First-principles data

- Bi₄O₁₁Ta₂ (space group P-1): DFT (r2SCAN) number of electrons in occupied 2p states per O atom 5.0, barycentre of the filled part of the O 2p band referenced to the valence band edge Ev -2.69 eV
- Mg₂NiPtZn₂Zr₂ (space group P-4m2): DFT (r2SCAN) single-crystal elastic constant C11 192 GPa, single-crystal elastic constant C12 61.1 GPa, single-crystal elastic constant C13 98.8 GPa, single-crystal elastic constant C33 160 GPa, single-crystal elastic constant C44 66.9 GPa, single-crystal elastic constant C66 30.7 GPa
- zinc oxide (ZnO) (space group F-43m): vdW-DF-cx atomic volume 12 Å³/atom [experiment: ZnO (P63mc): volume 11.90 Å³/atom (298 K, diffraction)]
- BrCl₂Yb (space group C2/m): r2SCAN+rVV10 energy above the convex hull 0.0 meV per atom, E_coh per atom 3.81 eV atom⁻¹, mass per unit volume 4.50 g/cc, SOC-corrected formation energy -2.247 eV atom⁻¹
- CrPPd₅ (space group P4/mmm): PBEsol+SOC DOS within ~0.4 eV of EF 0.718 states/eV per atom, max. atomic spin moment ms 3.200 μB, maximum absolute local orbital moment 0.021 μB
- double perovskite barium gadolinium niobate (space group I4/m): r2SCANh spin contribution to the Gd magnetic moment 6.86 μB
- Cs₂Er₂HfTe₆ (space group C2/m): r2SCAN+rVV10 density-of-states mass of conduction electrons 0.95 m₀, effective density of states in the conduction band at 300 K 2.3e+19 cm^-3, energy of the next conduction band above the lowest one 0.24 eV, hole eff. mass 0.45 m₀, valence band DOS mass 1.2 m₀, valence-band effective DOS at 300 K 3.2e+19 cm^-3
- PdPtSi₂Sr (space group I-4m2), Pd 3d5/2 core-level photoemission: hybrid DFT (HSE06) core-level binding energy referenced to the Fermi level 334.57 eV